Simulation summary

According to r2SCAN meta-GGA, KRuTeO₆ (No. 149) has an enthalpy of formation of -1.29 eV/atom.

According to r2SCAN meta-GGA, antiperovskite MgNi₃C has a saturation magnetic polarisation J_s of 0.12 T and a spin polarization ratio at the Fermi level of -65 %.

At the r2SCAN meta-GGA level, Mg₃Pd₁₂Al (No. 123) shows an average Mg Bader charge of 1.62 e, an average Pd Bader charge of -0.55 e and an average Al Bader charge of 1.78 e.

According to r2SCAN+rVV10 shifted to the HSE06 gap, CsGaSe₂-mC64 has a n(589 nm, E ⊥ ab) of 2.30, a refractive index for 589 nm light polarised parallel to the a-axis of 2.34 and a refractive index n_b at 589 nm of 2.34.

At the EAM (force field) level, ZrTiAg (No. 129) (remark: without LO-TO splitting) shows a highest phonon wavenumber at q = 0 (without LO–TO splitting) of 246 cm^-1.

According to r2SCAN+U, NiAsO3 (R-3) has a highest magnetic moment on any atom of 1.71 Bohr magnetons, a saturation magnetic polarisation J_s of 0.45 T and an energy gain of the FM state over the most stable alternative spin configuration of 2 meV per magnetic atom.

At the DFT (PBEsol) level, α-NbO₂ (No. 88) shows a lowest optical-branch frequency at the BZ center (negative for an imaginary mode) of 66.45 cm^-1.

According to PET-OMat-S (machine-learned potential), CrIr₃ (No. 221) (+1.5% (110) biaxial strain, out-of-plane dimension fixed) (remark: without LO-TO splitting) has a highest phonon wavenumber at q = 0 (without LO–TO splitting) of 168 cm^-1.

At the r2SCAN with HSE06 band edges level, Ge on the As site in FeSi₄As₄ (No. 1) (at (0.33, 0.23, 0.77), Wyckoff 1a) (remark: further charges may be stable) shows a N_unpaired (q = 0) of 1 and a N_unpaired (q = -1) of 0.00.

At the HSE06 hybrid DFT level, La3CoSn (Pm-3m) shows a lowest optical-branch frequency at the BZ center (negative for an imaginary mode) of 68.19 cm^-1.

According to r2SCAN+rVV10, P-3m1 Ta2C(0001) on 6H SiC(0001)B has a shortest interatomic distance across the interface of 2.35 angstrom and an interface dipole of -0.08 eV.

At the r2SCAN meta-GGA level, SrSc3As3 (C2/m) shows a density of 4.50 g/cc, a decomposition energy ΔE_d (compound minus competing phases) of 36 meV/atom, a cohesive energy E_c of 4.59 eV/atom and a DOS at E_F of 0.46 per eV per atom.

At the r2SCAN+rVV10 with HSE06 band edges level, I-42d ZnSnP2(110) on F-43m BeTe(110) (remark: not checked against measurements) shows a hole barrier from ZnSnP₂ into BeTe of -0.08 eV and an electron barrier from BeTe into ZnSnP₂ of -0.75 eV.

According to r2SCAN+U, Ba₃Ti₂O₆ (No. 139) has an interband contribution to ε_2 at 0.5 eV of 5.3, an interband contribution to ε_2 at 0.75 eV of 3.5, an interband contribution to ε_2 at 1 eV of 3.6, an interband contribution to ε_2 at 1.25 eV of 2.7, an interband contribution to ε_2 at 1.5 eV of 1.9 and an interband contribution to ε_2 at 2 eV of 2.4.

According to BLYP, Ti6Ga2O (Fm-3m) (remark: doubtful: so small a gap may close between the k-points) has a computed band gap E_g of 0.06 eV.

According to r2SCAN meta-GGA, NaAlTi₃O₈ (No. 8) has an energy above the ground-state hull of 3 meV/atom, a cohesive energy E_c of 6.37 eV/atom and a density of 3.82 g/cc.

At the r2SCAN with HSE06 band edges level, a Mg-on-Si antisite defect in MgSiO₃ ilmenite (remark: further charges may be stable) shows a N_unpaired (q = -1) of 1 and a N_unpaired (q = -2) of 0.00.

According to r2SCAN meta-GGA, Pd₂NiAl (No. 225) has a free-carrier plasma frequency of 4.38 eV, a v_F,rms of 4.08 ×10⁵ m/s and a bulk resistivity × electron mean free path of 11.1 ×10⁻¹⁶ Ω m².

At the r2SCAN+rVV10 level, AuSn₃Te₄ (No. 160) shows a reflectivity for light of wavelength 450 nm of 59 %, a reflectivity for light of wavelength 550 nm of 62 %, a reflectivity for light of wavelength 633 nm of 61 % and a reflectivity for light of wavelength 650 nm of 60 %.

According to r2SCAN+rVV10 with HSE06 band edges, P on the S site in Rb₂Pt₃S₄ (No. 69) has a (0/+) donor level above the valence band of 0.41 eV, a (0/+) donor level below the conduction band of 1.96 eV, a (−/0) acceptor level above the valence band of 0.91 eV and a (−/0) acceptor level below the conduction band of 1.45 eV.

At the MACE-MPA-0 (machine-learned potential) level, CrPd₄ (No. 87) (remark: not the ground state) shows an elastic stiffness c44 of 83.83 GPa, a ν (Hill average) of 0.334, a polycrystalline longitudinal sound velocity of 4.645 km/s, a v_t (polycrystal) of 2.317 km/s and a θ_D from elastic constants of 312.4 K.

Experiment gives CsPbI2Br (P21/m) a volume of 48.16 Å³/atom (295 K, diffraction). At the HSE06 hybrid DFT level, CsPbI2Br (Pnma) shows a mean atomic volume of 46.2 Å³ per atom.

At the r2SCAN meta-GGA level, Y₃Ir₂Pd (No. 123) shows a NN Y–Ir separation of 2.94 angstrom and a NN Y–Pd separation of 3.03 angstrom.

According to r2SCAN meta-GGA, ordered Cs₀.₅Na₀.₅ClO₄ (No. 166) has a splitting of the top two valence bands of 0.00 eV.